[experimental] PH8N4Cl (Pbcn, 56 atoms per cell, diffraction): volume of the conventional unit cell = 577.6 Å³, or 10.32 Å³ per atom
[experimental] Mg2Ga (hexagonal, P-62c, 18 atoms per cell): volume of the conventional unit cell = 372.4 Å³, or 20.69 Å³ per atom
[experimental] GeO2 (tetragonal, P42/mnm, 6 atoms per cell): volume of the conventional unit cell = 56.14 Å³, or 9.36 Å³ per atom
[experimental] C10H10S (P-1, Z = 2, 300 K, diffraction): volume of the conventional unit cell = 421.4 Å³, or 10.03 Å³ per atom
[experimental] Nd3AlN (Pm-3m, Z = 1, X-ray powder diffraction): volume of the conventional unit cell = 120.6 Å³, or 24.12 Å³ per atom
[experimental] Ce2RhIn8 (P4/mmm, Z = 1, powder X-ray diffraction of In-flux-grown crystals): volume of the conventional unit cell = 266.5 Å³, or 24.22 Å³ per atom
[experimental] SrIn2As2 (hexagonal, P63/mmc, 10 atoms per cell): volume of the conventional unit cell = 277.9 Å³, or 27.79 Å³ per atom
[experimental] H4C6S2N3 (P-4, Z = 8, 100 K, diffraction): volume of the conventional unit cell = 1440 Å³, or 12.00 Å³ per atom